Y2NiAlO6 (P21/c); r2SCAN+U; modulus of rigidity (G) 93.5 GPa; modulus of elasticity in tension 241 GPa; Poisson's ratio (μ) 0.29; D$_{calc}$ 5.70 g cm⁻³; bulk modulus under hydrostatic loading 188 GPa; universal anisotropy index A^U 0.35
Ba$_2$Sr$_6$MnTi$_7$O$_{24}$ (Cmm2); r2SCAN+U; modulus of rigidity (G) 113 GPa; modulus of elasticity in tension 276 GPa; Poisson's ratio (μ) 0.22; D$_{calc}$ 5.42 g cm⁻³; bulk modulus under hydrostatic loading 163 GPa; universal anisotropy index A^U 0.10
Au$_3$AsS$_3$ (R3c); r2SCAN+rVV10; modulus of rigidity (G) 13 GPa; modulus of elasticity in tension 35 GPa
Ta5Rh4Pt (P4/mmm); r2SCAN; modulus of rigidity (G) 94.7 GPa; modulus of elasticity in tension 253 GPa; Poisson's ratio (μ) 0.34; D$_{calc}$ 16 g cm⁻³; bulk modulus under hydrostatic loading 258 GPa; universal anisotropy index A^U 1.5
Cr$_2$Pd$_9$Sn (P4/mmm); r2SCAN; modulus of rigidity (G) 53.8 GPa; modulus of elasticity in tension 146 GPa; Poisson's ratio (μ) 0.36; D$_{calc}$ 10.8 g cm⁻³; bulk modulus under hydrostatic loading 168 GPa; universal anisotropy index A^U 1.5
Y3BiN2 (P63/mmc); r2SCAN; modulus of rigidity (G) 59 GPa; modulus of elasticity in tension 151 GPa
TaNi$_5$Zn$_2$ (I4/mmm); r2SCAN; modulus of rigidity (G) 93.8 GPa; modulus of elasticity in tension 243 GPa; Poisson's ratio (μ) 0.30; D$_{calc}$ 10.7 g cm⁻³; bulk modulus under hydrostatic loading 200 GPa; universal anisotropy index A^U 0.84
BaLaAgTe$_2$Se (Cmcm); r2SCAN+rVV10; modulus of rigidity (G) 24.2 GPa; modulus of elasticity in tension 60.9 GPa; Poisson's ratio (μ) 0.26; D$_{calc}$ 6.24 g cm⁻³; bulk modulus under hydrostatic loading 42.3 GPa; universal anisotropy index A^U 0.24
Fe$_3$Si (Pm$\bar{3}$m); r2SCAN; modulus of rigidity (G) 79.5 GPa; modulus of elasticity in tension 206 GPa; Poisson's ratio (μ) 0.30; D$_{calc}$ 6.98 g cm⁻³; bulk modulus under hydrostatic loading 169 GPa; universal anisotropy index A^U 2.2 [experiment: Fe3Si (Fm-3m): shear modulus = 88 GPa (experimental value quoted from Rausch and Kayser), Young's modulus = 203.07 GPa, density = 7.191 g/cm³ (single crystal, 293 K)]
KSbO3-type Bi$_3$Mn$_3$O$_{11}$; r2SCAN+U; modulus of rigidity (G) 82 GPa; modulus of elasticity in tension 211 GPa
RbAg$_6$Cl$_{12}$ (R$\bar{3}$); r2SCAN+rVV10; modulus of rigidity (G) 7 GPa; modulus of elasticity in tension 20 GPa
Ca$_2$La$_3$ (R$\bar{3}$m); r2SCAN; modulus of rigidity (G) 12.8 GPa; modulus of elasticity in tension 31.8 GPa; Poisson's ratio (μ) 0.24; D$_{calc}$ 4.10 g cm⁻³; bulk modulus under hydrostatic loading 20.7 GPa; universal anisotropy index A^U 1.8